First-principles data

γ-Mg2SiO4 | PET-MAD-S 1.6 (machine-learned potential) | direction-averaged lattice contribution to the thermal conductivity at 300 K: 30.27 W/mK | isotopically pure lattice thermal conductivity κ_pure at 300 K, averaged over x, y and z: 31.19 W/mK [measured: Mg2SiO4 (forsterite, Pnma): thermal conductivity = 0.034 W/(cm K) (ceramic)]
NaBa2Cu3O6 (Fmmm) | r²SCAN | energy separation to the next valence band of the same spin: 0.00 eV
Y4Rh3In (P4/mmm) | r²SCAN | 400–700 nm absorption cross section per volume of a sphere in water in the small-particle limit: 22 μm²/μm³ | 700–1350 nm absorption cross section per volume of a sphere in water in the small-particle limit: 8.1 μm²/μm³
Ba2MgZrS5 (Cmc2_1) | r2SCAN+rVV10 and r2SCAN (remark: signs depend on the cell's orientation) | piezo coefficient d15: 6.2 pC/N | piezo coefficient d24: 2.3 pC/N | piezo coefficient d31: -4.3 pC/N | piezo coefficient d32: -0.8 pC/N | piezo coefficient d33: 10.4 pC/N
Ta2MoIr (102) surface (P4_2/mmc) | r²SCAN | surface energy γ: 3.09 J/m^2
Ba2Ag2F7 (C2/m) | r²SCAN | CBM effective mass: 30.00 mₑ
Zn2Ga (I4/mmm) | r²SCAN | CIE L*: 88 | CIE 1976 a* coordinate: -1 | b*: -8 | C*: 8
Cu2InAlS4 (I-42m), Sn-for-In substitution (SnIn) | r2SCAN with HSE06 band edges | 0–0 transition energy for hole capture starting from charge state 0: 1.07 eV | lattice relaxation energy for hole capture by the 0 charge state: 0.39 eV | average phonon energy for hole capture in charge state 0: 31 meV | lower bound to the Huang-Rhys S factor for hole capture at a centre in charge state 0: 12.8 | classical energy barrier for hole capture by multiphonon emission at charge 0: 0.29 eV | luminescence peak if a centre of charge 0 captures a hole radiatively: 0.67 eV
BiSeCl (P6_3mc), using the BiSeBr cell parameters | vdW-DF-cx | softest optical mode frequency at q = 0 (negative if unstable): 13.82 1/cm
Sc2AgIn (P4/mmm) | r²SCAN | 3d-projected electron count per Sc site in the occupied bands: 1.8 | occupied Sc 3d band center relative to the Fermi level: -1.73 eV | 4d-projected electron count per Ag site in the occupied bands: 9.7 | occupied Ag 4d band center relative to the Fermi level: -5.37 eV | 5s-projected electron count per In site in the occupied bands: 1.2 | occupied In 5s band center relative to the Fermi level: -5.94 eV
Sc3YGaN5 (Imm2) | rSCAN (remark: doubtful: it includes the strain energy of another functional's geometry) | formation energy per atom: -1.70 eV/atom
Pt6AgSn (P4/mmm), neutral N interstitial, 32-atom cell | r²SCAN | density of states N(E) averaged over approximately EF ± 0.4 eV: 0.673 states/eV per atom
GaSn2VO6 (R3) | r²SCAN | formation energy per atom: -1.80 eV/atom
a-Nb28.57O71.43, N-for-O substitution (NO), site-averaged | HSE (remark: this method missed its lab check; a learned potential made the glass) | vertical trap level above the valence band edge for q = 0 → +1: 0.35 eV | vertical trap depth below the conduction band edge for q = 0 → +1: 3.97 eV | vertical trap level above the valence band edge for q = 0 → -1: 3.12 eV | vertical trap depth below the conduction band edge for q = 0 → -1: 1.20 eV | vertical trap level above the valence band edge for q = -1 → 0: 0.40 eV | vertical trap depth below the conduction band edge for q = -1 → 0: 3.91 eV
Bi4Se5S (C2/m) | r2SCAN+rVV10 | convex hull distance ΔE_hull: 87 meV atom⁻¹ | cohesive energy: 3.03 eV/atom | crystal density: 7.06 g/cm^3 | formation energy E_f calculated with spin–orbit coupling (SOC): -0.255 eV/atom
Ti2NbCo3 (Amm2) | GGA-PBEsol | density of states N(E) averaged over approximately EF ± 0.2 eV: 1.321 states/eV per atom | spin polarization P close to the Fermi level: -28.49 % | maximum local spin moment: 1.121 μB
BaAg2SiTe2Se2 (C2), holes | HSE06+SOC | maximum PF/τ at 300 K: 2.6 ×10¹⁰ W/(m K² s) | maximum PF/τ at 600 K: 7.1 ×10¹⁰ W/(m K² s) | maximum PF/τ at 900 K: 13 ×10¹⁰ W/(m K² s)
MnSeS (R3m), absolute temperature 300 K | r2SCAN+rVV10 | frequency ω at which the normalized cumulative κL of 100 nm grains reaches 50%: 86 1/cm | frequency ω at which the normalized cumulative κL of 100 nm grains reaches 90%: 136 1/cm
ZrTi2Fe3 (P4/mmm) | r²SCAN | reflectivity at 450 nm: 48 % | reflectivity at 550 nm: 50 % | reflectivity at 633 nm: 51 % | reflectivity at 650 nm: 51 %
Ca6HfO8 (Fm-3m), absolute temperature 600 K | r²SCAN | lattice contribution to the thermal conductivity: 3.7 W/mK | monoisotopic lattice thermal conductivity: 3.7 W/mK | κL at 100 nm grain size: 2.8 W/mK | lattice component of thermal diffusivity: 1.4 mm²/s | ρc_v: 2.73 MJ/(m³ K) | heat-capacity-weighted anharmonic linewidth (% of frequency): 4.3
SiO2 (P2_1/c), (100) biaxial strain, ε = -1.5% | HSE | calculated direct band gap: 7.431 eV | orientationally averaged effective hole mass (harmonic average): 2.430 mₑ [measured: unstrained SiO2 (P42/mnm): optical gap = 8.75 eV (single crystal, 290 K, optical absorption threshold)]
C6H12Cl4Hg2N4 (Fddd) | r2SCAN+rVV10 shifted to the HSE06 gap | direct-transition absorption onset at α = 1 × 10⁴ cm⁻¹: 4.01 eV | calculated excess of the optical onset over the energy gap: 0.27 eV | direct-transition absorption onset at α = 10 × 10⁴ cm⁻¹: 4.48 eV | direct absorption coefficient at 589 nm: 0.00 per μm | maximum theoretical PV efficiency for a 0.5-micrometer-thick absorber (direct absorption only): 0.0 %
Cu2HgSnSe2S2 (C2), absolute temperature 300 K | r²SCAN | 50% thermal conductivity accumulation frequency: 21 1/cm | 90% thermal conductivity accumulation frequency: 71 1/cm
Sr2PdAu4Sn3 (P-4m2) | r²SCAN | mean atoms-in-molecules (AIM) charge on Sr: 1.46 e | mean atoms-in-molecules (AIM) charge on Pd: -0.34 e | mean atoms-in-molecules (AIM) charge on Au: -0.91 e | mean atoms-in-molecules (AIM) charge on Sn: 0.35 e
defect chalcopyrite CdGa2Te4 | Boltzmann equation in r2SCAN | r2SCAN BTE coherent share of κ_lat at 300 K: 1.11 % | ratio of maximum to minimum directional lattice thermal conductivity at 300 K from the Boltzmann transport equation with the r2SCAN functional: 1.19 | r2SCAN BTE phonon thermal conductivity κph in the direction of poorest heat conduction at 300 K: 3.37 W/mK | mean phonon Γ/ω (r2SCAN, 300 K): 1.0 % | average lattice thermal conductivity at 300 K from the Boltzmann transport equation with r2SCAN: 3.58 W/mK
TaNb2Al2 (P4/mbm) | r²SCAN | orbital-resolved DOS at EF for Ta 5d (eV⁻¹ per Ta atom): 0.41 | orbital-resolved DOS at EF for Nb 4d (eV⁻¹ per Nb atom): 0.51 | orbital-resolved DOS at EF for Al 3p (eV⁻¹ per Al atom): 0.062
Cd3HgZn2TeSe5 (Cm) | GGA-PBEsol (remark: doubtful: the gap is so narrow that the bands may be inverted) | CBM effective mass: 0.03 mₑ
Ba2YInTe5 (Cmc2_1) | r²SCAN | crystal density: 5.54 g/cm^3 | energy relative to the most stable decomposition products: -1 meV atom⁻¹ | cohesive energy: 4.01 eV/atom
CsRb5Bi2 (P3m1) | r2SCAN+rVV10 | calculated band gap: 0.15 eV
1L PdSe2/ZrN(100) | r2SCAN+rVV10 (remark: the sheet didn't stay whole) | rigid work of separation: 3.11 J/m^2 | out-of-plane spacing between the 2D layer and the electrode: 2.70 Å | WF of the contact: 2.17 eV | change in vacuum level upon adsorption of the 2D material: 2.74 eV
BaRhIrGe2 (I-4m2) | r²SCAN | electronic density of states at the Fermi level N(EF): 0.21 per eV per atom
TiO2, O vacancy migration, rutile, q=+2 | r²SCAN (remark: not checked against measurements) | hopping barrier ΔEm for the shortest site-to-site jump (2.54 Å): 0.76 eV